First-principles data

We ran DFT (r2SCAN) on Li4Sr3Si2N6 in C2/m and found that its V/N is 12 Å³/atom.
We ran r2SCAN+U on Sr6AlMo3O14 in C2 and found that its stiffness matrix element C46 is -4.9 GPa.
When MgGaAlTe3Se in P1 is calculated with r2SCAN+rVV10, the electron DOS effective mass is 0.39 m_e, the effective conduction band density of states (300 K) is 6.2e+18 cm⁻³, the energy separation to the next conduction band is 0.71 eV, the effective mass of holes is 0.91 m_e, the hole DOS mass mdh is 3.4 m_e and the effective DOS Nv (T = 300 K) is 1.6e+20 cm⁻³.
We ran hybrid DFT (HSE06) on Sm2Te3 in Pnma (remark: 4f levels left out) and found that its calculated band gap is 0.4 eV. Experimentally, it has a band gap of 0.7 eV.